First-principles data

crystal	symmetry	system	theory	remark	computed electronic band gap [eV]	experimental value
Lu2O4	C2/m	-	HSE06	-	5.93	-
CPbY3	Pm-3m	+0.8% biaxial strain in the (110) plane	HSE06	-	0.00	-
Al2As4SiZn	I-4	-	HSE06	-	1.82	-
Ti3PtN	R-3c	-	r²SCAN	-	0.00	-
C3OSe3Y8	R-3m	-	r²SCAN	-	0.00	-
MgS3Sc2	Immm	-	r²SCAN+rVV10	-	0.00	-
Ag2SSiSrTe3	Cm	on the lattice of BaAg2SiSTe3	HSE06	-	1.61	-
AlCoMnO4	P4_122	-	HSE06	-	1.89	-
Ni3PdSe6Tl2	P-3m1	-	HSE06	-	0.65	-
Ir2Co3PtAl2	Pmmm	+1% biaxial strain in the (001) plane, other dimensions held	HISS	-	0.00	-
K2Cd2STeSe	Cm	+1.5% biaxial strain in the (001) plane, other dimensions held	LAK	-	1.88	-
OS2ScY	P4/nmm	on the lattice of LaScOS2	MS0	-	0.78	-
CoHC5O4	C2/m	-	HSE06	-	2.92	-
In2BSbAs2	Imm2	-	HSE06	-	0.00	-
KSc3Cr2O8(OH)6	R-3m	-	HSE06	-	4.21	-
NiV5	P-1	-	HSE12	-	0.00	-
IrLa3Pd2Sn3	P-62m	-	HSE06	-	0.00	-
Ac2O7Sn2	Fd-3m	-	r²SCAN	-	3.06	-
AlB2-type VB2	P6/mmm	-1.6% biaxial strain in the (0001) plane	LDA	-	0.00	unstrained VB2 (P6/mmm): band gap = 0 eV (a metal, no gap)
MoS4W	P-6m2	+3% biaxial strain in the (0001) plane	N12-SX	-	0.71	unstrained MoS4W (alloy, P63/mmc): band gap = 1.4 eV (photoluminescence at ambient conditions)
AsCa2H2Mn2Sb	P4mm	1 + 1 superlattice	PBEsol	not the ground state	0.00	-
NiO6S2	R3	-	HSE06	-	4.87	-
La3Pd2ZnIn3	P-62m	-	r²SCAN	-	0.00	-
Pb3SnHgSe5	R3m	-	HSE12	-	0.81	-